formula	symmetry	experiment	functional	mean linear thermal expansion coefficient at 300 K [10⁻⁶/K]	mean Grüneisen parameter at 300 K	heat capacity at constant pressure at 300 K [J/(mol K)]	entropy at 298.15 K [J/(mol K)]
galena (lead monosulfide) (PbS)	Fm-3m	linear thermal expansion coefficient 20.27 10⁻⁶/K (cubic, 300 K), Grüneisen parameter 1.94 (galena), heat capacity 49.5 J/(mol K) (298.15 K, evaluated compilation), standard entropy 91.3 J/(mol K) (cubic, 298 K)	PET-OMAD-S (machine-learned potential)	21.94	2.242	50.58	92.02
MgScB4	Pmmm	-	PET-OMAD-S (machine-learned potential)	7.838	1.365	98.16	68.70